Computed values

crystal & symmetry & system & experiment & theory & cell volume per atom [Å³/atom] \\
\hline
CuNpPO & P4/nmm & - & volume = 14.57 Å³/atom (100 K, diffraction) & LDA & 14 \\
Ca$_{2}$SrBaO$_{2}$Te$_{2}$ & P3m1 & biaxial ε$_{∥}$ = +2.4%, (0001) plane & - & CHGNet 0.3.0 (machine-learned potential) & 30 \\
CoMnZrGe & F$\bar{4}$3m & - & - & r²SCAN+rVV10 & 13 \\
3R-molybdenum ditelluride & - & under 1.5 GPa & MoTe2 (P63/mmc) at ambient pressure: volume = 24.96 Å³/atom (diffraction) & rev-vdW-DF2 & 25 \\
SnPb$_{2}$STe$_{2}$ & P3m1 & under 3 GPa & - & PBEsol & 28 \\
Ti4MoWAl6 & C2/m & - & - & PBEsol & 15 \\
Fe$_{3}$MnTa$_{2}$ & R$\bar{3}$m & - & - & r2SCAN & 13 \\
Ga$_{2}$CuFe & P4/mmm & -2.4% strain applied along the [001] axis & - & SevenNet-0 (machine-learned potential) & 13 \\
KAgAuBr6 & P1 & - & - & r²SCAN+rVV10 & 32 \\
AlB2-type TiU$_{2}$ & - & - & - & r2SCAN & 18 \\
Ga$_{3}$In$_{2}$As$_{2}$Sb$_{3}$ & R3m & biaxial ε$_{∥}$ = +0.8%, (0001) plane & - & PBEsol & 29 \\
K$_{2}$Fr$_{2}$OCl$_{2}$ & I4/mmm & - & - & HSE06 & 35 \\
LiNbO3-type magnesium titanate & - & - & MgTiO3 (R-3): volume = 10.25 Å³/atom (diffraction) & optPBE-vdW & 11 \\
Ru$_{2}$BaSb$_{2}$ & I4/mmm & - & - & r²SCAN+rVV10 & 24 \\
NbCrPt14 & P-1 & - & - & HSE06 & 15 \\
ThInRbBr$_{6}$ & P$\bar{3}$1c & - & - & r²SCAN+rVV10 & 41 \\
BaAgGaSn2 & I4mm & - & - & r2SCAN & 27 \\
SrIn$_{2}$S$_{4}$ (strontium indium sulfide) & Fddd & - & volume = 25.66 Å³/atom (diffraction) & r²SCAN+rVV10 & 26 \\
PdTi$_{3}$O & I4/mcm & - & - & r2SCAN & 14 \\
Al$_{2}$Mo$_{2}$Ti & P4/mbm & biaxial ε$_{∥}$ = -3.6%, (110) plane & - & PBEsol & 15 \\
LuZr2As3 & R-3m & - & - & r2SCAN & 21 \\
Zn$_{3}$PtMg$_{2}$ & R$\bar{3}$m & - & - & r2SCAN & 16 \\
Hf2MoSiC4 & P3m1 & +2.25% uniaxial strain along [1-100] & - & r2SCAN & 14 \\
NpInCsCl$_{6}$ & P312 & - & - & r²SCAN+rVV10 & 38 \\